First-principles data

## AgNi₇ in P4/mmm, in the unit cell of AgCu₇
PBEsol+DMFT results
γel: 224.88 mJ/(mol K²)

## LaPdCuGa in R3m, (11-20) surface, 4.3 Å film
PBEsol+DMFT results
γel: 10.520 mJ/(mol K²)

## V3N in P6322
PBEsol+DMFT results
γel: 18.128 mJ/(mol K²)

## FeB-type MnB, (100) biaxial strain, ε = -1%
PBEsol+DMFT results
γel: 16.940 mJ/(mol K²)
observed: unstrained MnB (Pnma): Sommerfeld coefficient = 5.48 mJ/(mol K²)

## Ti₂Pd₂Sn in R-3m, (10-11) slab, 7.4 Å thick layer
PBEsol+DMFT results
γel: 29.740 mJ/(mol K²)

## IrNi4Zn5 in P4/mmm
PBEsol+DMFT results
γel: 11.03 mJ/(mol K²)

## Li₂RhAl in F-43m
PBEsol+DMFT results
γel: 3.068 mJ/(mol K²)

## ThCr2Si2-type BaPd₂As₂, 4.5 GPa
PBEsol+DMFT results
γel: 4.735 mJ/(mol K²)
observed: BaPd2As2 (I4/mmm): Sommerfeld coefficient = 6.1 mJ/(mol K²) (by heat capacity, on single crystals)

## TiSb₃P in Pm, uniaxial [010] strain of +1%
PBEsol+DMFT results
γel: 9.570 mJ/(mol K²)

## RuNi3 in I4/mmm
PBEsol+DMFT results
γel: 23.484 mJ/(mol K²)

## NbS in P-6m2
PBEsol+DMFT results
γel: 3.682 mJ/(mol K²)

## Pt₃Rh in P-6m2
PBEsol+DMFT results
γel: 20.820 mJ/(mol K²)

## Co₇Ge in Fm-3m
PBEsol+DMFT results
γel: 96.08 mJ/(mol K²)

## FeS₂I in C2/m, (001) biaxial strain, ε = +1.5%
PBEsol+DMFT results
γel: 13.848 mJ/(mol K²)

## Co4Ni3 in P63/m, (0001) surface, 5.9 Å film
PBEsol+DMFT results
γel: 191.17 mJ/(mol K²)

## PtPdSi in P4/nmm
PBEsol+DMFT results
γel: 1.185 mJ/(mol K²)